DFT results

AgF<sub>2</sub> (P4<sub>1</sub>2<sub>1</sub>2)
functional: hybrid DFT (HSE06)
formation enthalpy: -1.2 eV per atom
observed: AgF2 (Pbca): formation enthalpy -360.1 kJ/mol (at 298 K, from a thermochemical table)

CaRhAlSi<sub>2</sub> (P4/nmm)
functional: DFT (r2SCAN)
formation enthalpy: -0.7 eV per atom

Lu<sub>4</sub>MnNi<sub>3</sub>Si<sub>4</sub> (P2<sub>1</sub>/m)
functional: DFT-LDA
formation enthalpy: -0.8 eV per atom

Ba<sub>2</sub>Mo<sub>3</sub>As<sub>3</sub> (P-6m2)
functional: DFT (PBEsol)
formation enthalpy: -0.7 eV per atom